Crystal  Space group  Case  experimental value  Theory  Remark  Result
orthorhombic Sr2IrAuIn4  No. 38  -  -  r2SCAN  -  formation energy from the elements -0.58 eV/atom
tetragonal Y2MgRh4P3  No. 115  -  -  r2SCAN  -  Drude plasma frequency 3.18 eV; root-mean-square Fermi velocity 4.18 ×10⁵ m/s; electrical resistivity times electron MFP 21.1 ×10⁻¹⁶ Ω m²; ħω_p,min 2.91 eV; maximum plasma energy ħω_p 3.31 eV; product of bulk resistivity and mean free path (ρ_0λ) along the optimal axis 19.6 ×10⁻¹⁶ Ω m²
rhombohedral Y6MoO12  No. 148  self-localized hole  -  r2SCAN  -  trapping energy 0.74 eV; trap level above the valence band edge 1.93 eV; lattice distortion energy 1.19 eV
CsRbV2O6  C2/c  -  -  r2SCAN  -  electron density-of-states effective mass 3.5 m_0; conduction-band effective DOS at 300 K 1.6e+20 cm⁻³; energy distance from the lowest conduction band to the next 0.06 eV; m_h 16 m_0; density-of-states mass m_d* for holes 14 m_0; VB effective density of states at 300 K 1.4e+21 cm⁻³
NaZr2AsTe2  R-3m  -  -  PBEsol + SOC  -  ⟨v_F²⟩^(1/2) 0.48 ×10⁶ m/s; ω_log 13 meV; Allen–Dynes root-mean-square phonon frequency ω_2 16 meV; λ⟨ω²⟩ 120 meV²; median phonon energy weighted by α²F(ω)/ω 12 meV; ħω_max 33 meV
L21 Ni2TiGa  -  -  formation enthalpy -170 kJ/mol, or -0.441 eV per atom (by high-temperature direct reaction calorimetry)  revTPSS  -  formation energy from the elements -0.59 eV/atom
elpasolite (K2NaAlF6)  -  valence-band holes  -  r2SCAN + SOC  The holes are so heavy that they may hop rather than move in bands, which the calculation assumes  maximum power factor divided by relaxation time at 300 K 27 ×10¹⁰ W/(m K² s); maximum power factor divided by relaxation time at 600 K 30 ×10¹⁰ W/(m K² s); maximum power factor divided by relaxation time at 900 K 27 ×10¹⁰ W/(m K² s)
CuZn2AlSe4  I-42m  electrons  -  HSE06 + SOC  -  Seebeck coefficient at 900 K and a carrier concentration of 1e+18 cm⁻³ -396 μV/K; Seebeck coefficient at 900 K and a carrier concentration of 1e+19 cm⁻³ -208 μV/K; Seebeck coefficient at 900 K and a carrier concentration of 1e+20 cm⁻³ -72 μV/K
monoclinic Cd4SSe3  No. 6  under biaxial strain of +1.6% in the (001) plane  -  PBEsol  -  calculated energy band gap 0.51 eV
rhombohedral Ba3SmInS6  No. 167  -  -  r2SCAN+rVV10  -  hole eff. mass (ab plane) 1.9 m_0; m*_h,∥c 2.5 m_0
monoclinic Y5Tc2O12  No. 12  -  -  HSE06  -  calculated energy band gap 1.21 eV
tetragonal Na2Gd2Ti3O10  No. 139  (001) surface, outermost layer Na, subsurface O, from the bulk band edges  -  HSE06  -  surface electron affinity χ 2.07 eV